First-principles data

hybrid DFT (HSE06) run on PbMnPtO6 in P-31c finished: calculated minimum direct band gap = 1.16 eV, calculated E_gap with SO coupling = 1.06 eV
DFT (r2SCAN) run on YZr4S8 in R-3m finished: wavelength at the reflectance minimum = 750 nm, reflectance at the dip minimum = 9 %
DFT (r2SCAN) run on orthorhombic SrRuO3 finished: shear modulus = 77 GPa [experiment: shear modulus 60.1 GPa (sound velocities)]
SOGGA run on WZnAl2 in I-4m2 finished: mean atomic volume = 14.3 Å³/atom
DFT (r2SCAN) run on Zr2FeIr3Si4 (zirconium iron iridium silicide) in P-4m2 finished: plasma energy ħω_p = 2.72 eV, root mean square (RMS) electron velocity on the Fermi surface = 3.28 ×10⁵ m/s, λ × ρ0 = 23.9 ×10⁻¹⁶ Ω m², lowest Drude plasma frequency = 1.83 eV, maximum plasma frequency = 3.07 eV, ρ0λ along the best axis = 19.2 ×10⁻¹⁶ Ω m²
DFT (r2SCAN) run on intermetallic HfRu6Ga5 in Cmmm finished: interband imaginary permittivity ε″ at 3 eV = 14, interband imaginary permittivity ε″ at 5 eV = 9.3
r²SCAN shifted to the HSE06 gap run on Li5IrO4 (lithium iridium oxide) in C2/m finished: calculated absorption onset relative to the band gap = 0.23 eV, lowest photon energy with direct absorption coefficient α_dir ≥ 10 μm⁻¹ = 1.90 eV, absorption coefficient at 589 nm from direct transitions = 4.8 per μm, limiting efficiency of a 0.5-micrometre-thick solar cell based on the direct absorption spectrum = 16.9 %
r²SCAN with HSE06 band edges run on Mg2TiO4 (magnesium titanium oxide) in P4_122, Cl(O) defect, Wyckoff position 8d at (0.03, 0.26, 0.75), chemical potential limit that minimizes the defect formation energy (remark: further charges may be stable) finished: defect formation enthalpy with the Fermi energy at midgap = -0.11 eV
DFT (PBEsol) run on SrSnSe2 (strontium tin selenide) in R-3m finished: crystallographic density Dx = 5.296 g/cm3, avg. NN distance rNN = 3.044 Å, unit cell dimension a = 4.311 Å, unit-cell edge length c = 21.29 Å, average distance from the Sr site to its 6 nearest neighbors = 3.082 Å
DFT (r2SCAN) run on Ta2Si3As in Cmcm finished: crystallographic density Dx = 9.30 g/cm3, energy relative to the most stable decomposition products = 103 meV atom⁻¹, cohesive energy Ec = 5.86 eV atom⁻¹, Fermi-level density of states = 0.24 per eV per atom
DFT (LDA) run on intermetallic FeCo7Ni4 in Cm, Cu(Ni) defect (next to 3 Co, 2 Fe and 7 Ni), 1 in every 12 substituted (remark: doubtful: it includes the strain energy of another functional's geometry) finished: substitution energy E_sub = 0.35 eV
SevenNet-l3i5 (machine-learned potential) run on SrScSb (strontium scandium antimonide) in I4/mmm (remark: without LO-TO splitting) finished: maximum zone-center phonon frequency (no LO-TO splitting) = 184 cm⁻¹
DFT (LDA) run on Mn2SiSe4 in I-42m finished: electron band mass = 1.02 m0
DFT (r2SCAN) run on CsNp3O9 (cesium neptunium oxide) in P6/mmm finished: net magnetization = 0.00 μB per atom
DFT (PBEsol) run on intermetallic Rh5Ag in P4/mmm, at 4 gigapascals (remark: without LO-TO splitting) finished: maximum zone-center phonon frequency (no LO-TO splitting) = 249 cm⁻¹
DFT (r2SCAN) run on BaCo4As12 in Im-3 (remark: metallic, and in good metals electrons carry most of the heat) finished: K/G = 1.38, longitudinal sound velocity = 5.52 km s⁻¹, shear wave velocity = 3.35 km s⁻¹, mean sound velocity vm = 3.70 km s⁻¹, Debye temp. = 426 K, minimum phonon thermal conductivity = 1.0 W m-1 K-1
N12 run on RbAmCO5 in P6_3/mmc, v(O) (q = 0) defect (4-fold site), 48-atom supercell, referenced to the pure elements (remark: doubtful: it includes the strain energy of another functional's geometry) finished: formation enthalpy = 2.67 eV
r²SCAN+rVV10 with HSE06 band edges run on R-3m Bi2GeTe4(0001) on Imma MgB7(001) finished: valence band discontinuity ΔEv (positive if higher in Bi2GeTe4) = 0.68 eV
r²SCAN+rVV10 run on intermetallic Pt8Cu3Ag5 (01-15) surface in R-3m finished: surface energy = 1.95 J/m^2
r²SCAN + SOC run on CuInTeS in I2_12_12_1, valence-band holes (remark: The undoped crystal's own electrons and holes change the coefficient by 10 μV/K or more up to 10¹⁸ per cm³ at 300 K, up to 10¹⁹ at 600 K and up to 10²⁰ at 900 K, and the second set's often at heavier doping and lower temperature too. Those values, of which some even have their sign reversed, hang on the gap, and on giving electrons and holes the same relaxation time. r2SCAN usually makes a gap too narrow. HSE06 gives these bands a gap of 0.71 eV) finished: Seebeck coefficient at 600 K and a carrier concentration of 1e+18 cm⁻³ = -87 μV/K, Seebeck coefficient at 600 K and a carrier concentration of 1e+19 cm⁻³ = 255 μV/K, Seebeck coefficient at 600 K and a carrier concentration of 1e+20 cm⁻³ = 233 μV/K, Seebeck coefficient at 600 K and a carrier concentration of 1e+21 cm⁻³ = 113 μV/K
hybrid DFT (HSE06) run on AuSbTe (110) surface in C2/c, thickness t = 4.2 Å finished: surface energy = 0.09 J/m^2
r²SCAN+U run on Sr2WMoO6 (strontium tungsten molybdenum oxide) in P2_1/c finished: stiffness coefficient c11 = 264 GPa, stiffness coefficient c12 = 149 GPa, stiffness coefficient c13 = 104 GPa, stiffness coefficient c22 = 259 GPa, stiffness coefficient c23 = 84.9 GPa, stiffness coefficient c33 = 343 GPa
r²SCAN with HSE06 band edges run on Ca5Ga6O14 (calcium gallium oxide) in Cmc2_1, Mn(Ga) defect, 8b position, fractional coordinates 0.14, 0.15, 0.74 finished: ZPL energy for electron capture by the +1 charge state = 2.54 eV, reorganisation energy λ for electron capture by a centre of charge +1 = 1.44 eV, ⟨ħω⟩ (e⁻ capture, initial q = +1) = 74 meV, lower bound on the Huang–Rhys factor S for electron capture in charge state +1 = 19.5, Eem (radiative e⁻ capture, initial charge +1) = 1.09 eV
DD-r²SCANH with spin-orbit coupling run on RbCuHfS3 (rubidium copper hafnium sulfide) in Cmcm finished: offset of the lowest direct gap above the band gap computed with DD-r²SCANH = 0.01 eV
DFT (r2SCAN) run on La2CuSi3 (lanthanum copper silicide) in P-6m2 finished: E_form = -0.71 eV atom⁻¹
DFT (r2SCAN) run on intermetallic La4Ag2InGa in R-3m (remark: metallic, and in good metals electrons carry most of the heat) finished: K/G = 3.58, longitudinal sound velocity = 3.21 km s⁻¹, shear wave velocity = 1.45 km s⁻¹, mean sound velocity vm = 1.63 km s⁻¹, Debye temp. = 159 K, minimum phonon thermal conductivity = 0.36 W m-1 K-1
DFT (r2SCAN) run on TaMnP (tantalum manganese phosphide) in Pnma finished: net magnetization = 0.00 μB per atom
r²SCAN+rVV10 run on Rb2In2As2O in C2/m, at a temperature of 300 K finished: median vg of heat-carrying phonons along the direction of lowest κ = 1.1 km s⁻¹, median phonon lifetime (heat-carrying modes, minimum-κ direction) = 15 ps
DFT (r2SCAN) run on Ti3V2Si3 (titanium vanadium silicide) in P6_3/mcm finished: bulk elastic modulus = 161 GPa
DFT (r2SCAN) run on RuAuZn2 in P4/mmm finished: bulk elastic modulus = 176 GPa
DFT (r2SCAN) run on SrLa2Pd4As4 in Pmmm finished: Pd–As nearest-neighbor distance = 2.46 Å, La–As nearest-neighbor distance = 3.22 Å, Sr–Pd nearest-neighbor distance = 3.24 Å
r²SCAN with HSE06 band edges run on Ba3(BO3)As in P63/mmc, O on As's site finished: zero-phonon line for hole capture in charge state 0 = 1.27 eV, relaxation energy E_rel (hole capture, initial charge 0) = 0.72 eV, mean phonon energy ħω for hole capture at q = 0 = 29 meV, lower limit of the Huang-Rhys parameter for hole capture at q = 0 = 24.6, classical NMP hole-capture barrier (initial charge state 0) = 0.10 eV, peak photon energy emitted if hole capture by the 0 charge state is radiative = 0.55 eV